CdBe3S3Te (R3m)
functional: N12
cell volume per atom: 18.1 Å³ per atom

Zr2InC (R3m)
functional: HSE06
cell volume per atom: 18.2 Å³ per atom

MnO3Cl (Cmc2_1), at p = 2 GPa
functional: rVV10
cell volume per atom: 15.2 Å³ per atom

Rh3Ir2Pd (P4/mmm)
functional: r2SCAN
cell volume per atom: 14.1 Å³ per atom

ordered Mg0.4Cd0.6S (Imm2)
functional: r2SCAN
cell volume per atom: 24.3 Å³ per atom

BaAu2GeSe3S (P1)
functional: r²SCAN+rVV10
cell volume per atom: 26.8 Å³ per atom

full-Heusler TiFe2Ge (Fm-3m)
functional: r2SCAN
cell volume per atom: 11.8 Å³ per atom

MnNH·NH3 (P2_1/c)
functional: r²SCAN+rVV10
cell volume per atom: 8.9 Å³ per atom
observed: MnH4N2 (I41/acd): volume 9.42 Å³/atom (diffraction)